hybrid DFT (HSE06) gives YK$_3$Si$_2$O$_7$ [P6$_3$/mmc] a calculated smallest direct gap of 5.18 eV.
hybrid DFT (HSE06) predicts that NiN2O2F4 [Pnnm] has a calculated smallest direct gap of 2.65 eV.
r²SCAN+rVV10 predicts that IrBiYSe$_5$ [P2$_1$/m] has a calculated smallest direct gap of 0.59 eV.
hybrid DFT (HSE06) predicts that ThCsBS$_4$ [P2$_1$/m] has a calculated smallest direct gap of 3.38 eV, a calculated band gap with SOC of 3.26 eV and a calculated lowest direct energy gap with spin–orbit effects of 3.38 eV.
hybrid DFT (HSE06) predicts that PtMnF$_6$ [R$\bar{3}$] has a calculated smallest direct gap of 3.48 eV and a calculated band gap with SOC of 3.48 eV.
hybrid DFT (HSE06) gives Hf$_2$La$_2$O$_7$ [Cmc2$_1$] a calculated smallest direct gap of 5.67 eV, a calculated band gap with SOC of 5.63 eV and a calculated lowest direct energy gap with spin–orbit effects of 5.63 eV. In experiments on Hf2La2O7 (amorphous), the optical gap is 5.43 eV (film, indirect, annealed at 850 C, transmittance Tauc plot).
hybrid DFT (HSE06) predicts that ZrU$_2$Tl$_2$Se$_6$ [C2/m] has a calculated smallest direct gap of 0.63 eV.
hybrid DFT (HSE06) gives MnCa$_5$O$_6$ [C2/m] a calculated smallest direct gap of 4.43 eV, a density of 3.66 g/cm3 and an energy relative to competing phases of 23 meV atom⁻¹.
hybrid DFT (HSE06) gives MgIBr [P21/m] a calculated smallest direct gap of 4.59 eV, a calculated band gap with SOC of 4.35 eV and a calculated lowest direct energy gap with spin–orbit effects of 4.35 eV.
hybrid DFT (HSE06) predicts that C$_6$H$_{14}$ClNO [P2$_1$] has a calculated smallest direct gap of 6.87 eV and a calculated band gap with SOC of 6.84 eV.
hybrid DFT (HSE06) gives NiPbF$_6$ [R$\bar{3}$] a calculated smallest direct gap of 2.93 eV.
G0W0@r²SCAN predicts that NaCl-type KBr (on the r2SCAN+rVV10 structure) has a calculated smallest direct gap of 7.62 eV. In experiments on it, the band gap is 7.4 eV.
hybrid DFT (HSE06) predicts that VLaBa$_2$O$_6$ [Fm$\bar{3}$m] has a calculated smallest direct gap of 2.97 eV and a calculated band gap with SOC of 2.92 eV.
hybrid DFT (HSE06) gives TlRbSiS$_3$ [C2/m] a calculated smallest direct gap of 3.50 eV, a calculated band gap with SOC of 3.06 eV and a calculated lowest direct energy gap with spin–orbit effects of 3.31 eV.
hybrid DFT (HSE06) predicts that ordered CdSe$_{0.5}$S$_{0.5}$ [P3m1] has a calculated smallest direct gap of 1.70 eV.
r²SCAN+U+rVV10 predicts that MoTl$_2$CsBr$_8$ [P2/m] has a calculated smallest direct gap of 0.10 eV and a calculated band gap with SOC of 0.09 eV.
hybrid DFT (HSE06) predicts that Ga$_3$AgFr$_2$F$_{12}$ [R$\bar{3}$m] has a calculated smallest direct gap of 4.69 eV, a calculated band gap with SOC of 4.59 eV and a calculated lowest direct energy gap with spin–orbit effects of 4.59 eV.
HSEsol gives NaMgZnBeScSe5 [Pm] a calculated smallest direct gap of 2.22 eV, a density of 4.45 g/cm3 and an energy relative to competing phases of 49 meV atom⁻¹.
hybrid DFT (HSE06) predicts that GaRbCl$_3$ [P2$_1$/c] has a calculated smallest direct gap of 5.33 eV and a calculated band gap with SOC of 5.30 eV.
r²SCAN+rVV10 gives In$_3$ScSe$_6$ [P3m1] a calculated smallest direct gap of 0.85 eV.
GW (G0W0@HSE06) gives ZnHg$_2$Te$_3$ [Cc] a calculated smallest direct gap of 0.81 eV, a renormalisation factor Z at the valence-band maximum of 0.75 and a CBM quasiparticle weight Z of 0.77.
HSE06+D3 predicts that SrLi$_2$SiTe$_4$ [I$\bar{4}$2m] has a calculated smallest direct gap of 1.11 eV, a calculated band gap with SOC of 1.09 eV, a density of 4.80 g/cm3 and an energy relative to competing phases of 0 meV atom⁻¹.
hybrid DFT (HSE06) gives KEr2CuSe4 [Cmcm] (remark: 4f levels left out) a calculated smallest direct gap of 1.97 eV.
DFT (r2SCAN) predicts that In$_2$MgO$_4$ [Imma] has a calculated smallest direct gap of 2.01 eV.
hybrid DFT (HSE06) predicts that Al$_4$Ga$_2$O$_9$ [C2/m] has a calculated smallest direct gap of 5.55 eV.
hybrid DFT (HSE06) gives Bi$_4$Cu$_3$La$_3$ [I$\bar{4}$3d] a calculated smallest direct gap of 0.60 eV, a calculated band gap with SOC of 0.27 eV and a calculated lowest direct energy gap with spin–orbit effects of 0.41 eV.
hybrid DFT (HSE06) predicts that InAuSe$_2$ [P$\bar{4}$2$_1$m] has a calculated smallest direct gap of 2.62 eV, a calculated band gap with SOC of 2.28 eV and a calculated lowest direct energy gap with spin–orbit effects of 2.56 eV.
hybrid DFT (HSE06) predicts that PdNa$_3$H$_5$ [P4/mbm] has a calculated smallest direct gap of 3.42 eV and a calculated band gap with SOC of 3.40 eV.
hybrid DFT (HSE06) gives VOs$_3$K$_2$O$_{12}$ [Cm] a calculated smallest direct gap of 0.38 eV.
hybrid DFT (HSE06) gives Rb$_2$Pu$_3$O$_{14}$Te$_2$ [P$\bar{1}$] a calculated smallest direct gap of 2.86 eV.
hybrid DFT (HSE06) gives Ca5FeSi6O18 [P-1] a calculated smallest direct gap of 4.01 eV.
hybrid DFT (HSE06) gives Sn$_5$Tl$_4$Sb$_8$Se$_{24}$ [C2/m] a calculated smallest direct gap of 0.34 eV.